Simulation summary

HSE06 run on 4H-SiC, P_C-C_i associate finished: binding energy of the complex (P_C[+] + C_i[+] -> (P_C-C_i)[2+], > 0 is attractive) = -0.30 eV, binding energy of the complex (P_C[+] + C_i[0] -> (P_C-C_i)[+], > 0 is attractive) = 0.10 eV, binding energy of the complex (P_C[+] + C_i[2−] -> (P_C-C_i)[−], > 0 is attractive) = 1.01 eV
HSE06 run on α-CuGaO2 finished: calculated smallest direct gap = 3.88 eV [experiment: CuGaO2 (Pna21): band gap 1.47 eV (powder, diffuse reflectance absorption edge)]